| Formula | Space group | System | Theory | Calculated VBM–CBM gap [eV] | measured |
|---|---|---|---|---|---|
| Li4Al2Ti5Nb4O25 | No. 36 | - | HSE06 | 4.3 | - |
| Cd3GeS3Te | No. 38 | - | HSE06 | 1.5 | - |
| NiPtBi3 | No. 11 | uniaxial strain ∥ [001]: -0.75% | PBEsol | 0.0 | - |
| Ti4CN | No. 10 | - | r²SCAN | 0.0 | - |
| AuGaS2 | I-42d | - | HSE06 | 1.1 | - |
| ScSbS4 | No. 2 | - | r2SCAN+rVV10 | 1.5 | - |
| olivine MnFeSiO4 | - | - | HSE06 | 3.0 | - |
| BaY2Au2ZnSb4 | No. 122 | - | HSE06 | 0.2 | - |
| K2Tl3GaBr6 | No. 12 | - | HSE06 | 3.1 | - |
| NaTaN2 | No. 166 | - | PBE0@PBE | 3.0 | - |
| HfV2MoO6 | No. 146 | - | HSE06 | 1.9 | - |
| SrZn2O3 | Cmc21 | - | PBE0 | 4.0 | - |
| CdTeMoO6 | No. 113 | uniaxial strain ∥ [110]: +1% | HSE06 | 4.3 | unstrained CdTeMoO6 (tetragonal, P-421m): band gap 3.59 eV |
| Rb3AuI4 | No. 65 | - | SOGGA11-X | 4.8 | - |
| CBr4 | No. 121 | - | HSE06+D3 | 4.3 | - |
| SrCaF4 | No. 36 | - | r²SCAN | 6.8 | - |
| GaNb4Te6Se2 | Imm2 | - | HSE06 | 0.6 | - |
| Ni8N | No. 225 | (111) surface, 8.2 Å thick layer | PBEsol | 0.0 | - |
| β-ZrSi | Cmcm | - | N12-SX | 0.0 | ZrSi (B27, Pnma): band gap 0 eV (metallic, no gap) |
| SrPt2SiAl | No. 119 | at the lattice parameters of SrPt2GaAl | PBEsol | 0.0 | - |
| C20H16O2 | P-1 | - | HSE06 | 2.9 | - |
| BaAcPSe | R3m | - | HSE06 | 1.6 | - |
| Ba2YInTe5 | No. 36 | - | HSE06 | 1.5 | band gap 1.36 eV (powder, diffuse reflectance) |
| BaCo2O3 | No. 43 | - | r2SCANh | 3.0 | - |
| K2TlRuCl6 | No. 2 | - | HSE06 | 2.0 | - |
| CaCdC2O6 | R-3 | - | PBEsol | 3.6 | - |
| Li2CrV(P2O7)2 | No. 1 | - | HSE06 | 3.4 | - |
| NaCaBi | No. 129 | - | r²SCAN | 0.8 | - |
| Na3Th(CO3)4 | No. 155 | - | r²SCAN | 0.8 | - |
| Ir3B2 | No. 43 | - | r²SCAN | 0.0 | - |
| CaY2ZrO6 | R3 | - | HSE06 | 6.3 | - |
| RhAl2Cu2 | No. 83 | superlattice, 1/1 stacking | PBEsol | 0.0 | - |